First-principles data

Q: What does HSE06 hybrid DFT give for RbTl(SeH)2 (#87)?
A: The calculated band gap is 2.33 eV.

Task: estimate the r2SCAN+rVV10 result for Sb2Se (#10).
Answer: mean Bader charge (Sb) 0.31 e and mean Bader charge (Se) -0.62 e

Q: What does MACE-MPA-0+D3(BJ) (machine-learned potential) give for SrGeP2O8 (#12) (+1% uniaxial strain along [010])?
A: The volume is 12.5 Å³ per atom.
When unstrained SrGeP2O8 (C2/c) is measured, the volume is 12.17 Å³/atom (293 K, diffraction).

Task: estimate the HSE06+SOC result for free carriers (electrons) in (NH4)2SrFe(CN)6 (#14) (remark: The electrons are so heavy that they may hop rather than move in bands, which the calculation assumes).
Answer: highest power factor over relaxation time (300 K) 6.7 ×10¹⁰ W/(m K² s), highest power factor over relaxation time (600 K) 7.8 ×10¹⁰ W/(m K² s) and highest power factor over relaxation time (900 K) 8.7 ×10¹⁰ W/(m K² s)

Q: What does r2SCAN meta-GGA give for Zr3Ni2PdZn3 (#189)?
A: The colour CIELAB (L*) is 80, the colour CIELAB (a*) is -1, the colour CIELAB (b*) is 2 and the colour CIELAB (C*) is 2.

Task: estimate the r2SCAN with HSE06 band edges result for the Li_Zn defect in Zn2As2O7 (#15) (site 8f at 0.18 0.31 0.71, in the growth that favours it most) (remark: further charges may be stable).
Answer: formation energy with Fermi level in mid gap 1.07 eV

Task: estimate the HSE06 hybrid DFT result for the neutral H_i defect in Y8Sn5Bi (#82) (28-atom cell).
Answer: density of states within about 0.4 eV of the Fermi level 0.502 states/eV per atom

Task: estimate the r2SCAN+rVV10 result for C6H8Mn3O10P2 (#14).
Answer: formation energy -1.20 eV per atom

Task: estimate the r2SCAN meta-GGA result for Ti4Cd3 (#191) (remark: doubtful).
Answer: density of states within about 0.2 eV of the Fermi level 0.810 states/eV per atom, largest spin moment on one atom 0.895 μB and spin polarisation near the Fermi level -0.11 %

Q: What does r2SCAN meta-GGA give for VBO4 (#82) (remark: signs depend on the cell's orientation)?
A: The second-harmonic coefficient (d31) is -7.09 pm/V and the second-harmonic coefficient (d14) is 3.62 pm/V.

Task: estimate the r2SCAN+rVV10 result for C12H14CuN4O4 (P21).
Answer: mean Bader basin volume (Cu) 12.1 Å³, mean Bader basin volume (C) 8.8 Å³, mean Bader basin volume (O) 15.7 Å³, mean Bader basin volume (N) 12.1 Å³ and mean Bader basin volume (H) 6.0 Å³

Q: What does r2SCAN meta-GGA give for ScNiRuZn (F-43m)?
A: The electrons per atom (filled shells, Zn 3d) is 9.9 and the band centre from the Fermi level (filled shells, Zn 3d) is -6.77 eV.

Task: estimate the r2SCAN meta-GGA result for ThAu (#63).
Answer: colour CIELAB (L*) 82, colour CIELAB (a*) -1, colour CIELAB (b*) 6 and colour CIELAB (C*) 6

Q: What does MACE-MPA-0 (machine-learned potential) give for B2 NiMn (#221) (remark: without LO-TO splitting)?
A: The highest zone-center phonon frequency is 222 cm⁻¹.

Task: estimate the r2SCAN meta-GGA result for Li3GdAs2 (#164).
Answer: largest spin moment on one atom 7.058 μB

Task: estimate the r2SCAN+rVV10 result for C15H13N3O2 (P-1).
Answer: mean Bader charge (C) 0.34 e, mean Bader charge (H) 0.09 e, mean Bader charge (O) -1.21 e and mean Bader charge (N) -1.29 e